HSE06 run on tetragonal Ge3LiNaP4S4Zn3 (P-4) finished: net magnetization = 0.00 μB/atom
r²SCAN+U run on rhombohedral Ni5O12Ti3 (R-3) (remark: the magnetic order is undecided) finished: net magnetization = 0.20 μB/atom
MS0 run on CsCl-type cobalt monosilicide, -0.5% uniaxial strain along [001] finished: net magnetization = 0.47 μB/atom
r²SCAN+rVV10 run on Ag2BeSiSe4 (I-4) finished: net magnetization = 0.00 μB/atom
r²SCAN+U run on PuF3 (P63/mmc) finished: net magnetization = 1.25 μB/atom
r²SCAN run on Ra2PtPuO6 (Fm-3m) finished: net magnetization = 0.00 μB/atom
r²SCAN run on cubic InTi3 (Pm-3m) finished: net magnetization = 1.16 μB/atom
r²SCAN run on tetragonal CaPt2Sc (P4/mmm) finished: net magnetization = 0.00 μB/atom
HSE06 run on orthorhombic Ge2N3Na (Cmc21) finished: net magnetization = 0.00 μB/atom
r²SCAN run on hexagonal Ce2S12Ta3V3 (P-62m) finished: net magnetization = 0.10 μB/atom
r²SCAN run on hexagonal Co3Ga3Zn (P63/mmc) finished: net magnetization = 0.45 μB/atom
r²SCAN run on rhombohedral F4Pu2Te (R-3m) finished: net magnetization = 1.43 μB/atom
r²SCAN run on hexagonal CrS6V3 (P6322) finished: net magnetization = 0.30 μB/atom
PBEsol+SOC run on orthorhombic MnRu (Imma) finished: net magnetization = 1.64 μB/atom
r²SCAN run on hexagonal NdZn5 (P6/mmm) (remark: 4f moments left out) finished: net magnetization = 0.00 μB/atom
r²SCAN run on monoclinic Cu2Fe2Se3Te (C2) finished: net magnetization = 0.00 μB/atom
r²SCAN run on orthorhombic CoNbP (Pnma) finished: net magnetization = 0.25 μB/atom
r²SCAN run on cubic Laves phase W2Zr finished: net magnetization = 0.00 μB/atom
HSE06 run on orthorhombic IrO4Pd (Cmmm) finished: net magnetization = 0.22 μB/atom
r²SCAN run on Cr2MnGeN (Pmm2) finished: net magnetization = 0.00 μB/atom
r²SCAN+rVV10 run on orthorhombic KPaS4Y (Imma) finished: net magnetization = 0.14 μB/atom
r²SCAN run on orthorhombic Ag2AsIn3S4 (Cmc21) finished: net magnetization = 0.00 μB/atom
r²SCAN run on hexagonal Co5Si3Zr (P63/m) (remark: the magnetic order is undecided) finished: net magnetization = 0.19 μB/atom
r²SCAN run on monoclinic FeNaSe3Ta (P21/m) finished: net magnetization = 0.00 μB/atom
r²SCAN run on monoclinic EuO8P2Sn (C2/m) finished: net magnetization = 0.58 μB/atom
AM05 run on cubic CoGaMn2 (F-43m), +3.6% biaxial strain in the (001) plane, other dimensions held finished: net magnetization = 1.89 μB/atom [measured: unstrained CoGaMn2 (F-43m): saturation moment per atom = 0.505 μB (polycrystal, SQUID magnetometry at 5 K in 5 T)]
r²SCAN run on tetragonal IrMgO6Ta (P42nm) finished: net magnetization = 0.00 μB/atom
r²SCAN+SOC run on tetragonal MnS2Zn (P-4m2) finished: net magnetization = 0.00 μB/atom
r²SCAN run on LiCl (P63mc) finished: net magnetization = 0.00 μB/atom
r²SCAN run on hexagonal N3SiTa (P63/mmc) finished: net magnetization = 0.00 μB/atom
HSE06 run on tetragonal Ni5PdV2 (I4/mmm) finished: net magnetization = 0.32 μB/atom
SCAN+rVV10 run on NpIr2 (R-3m) finished: net magnetization = 0.00 μB/atom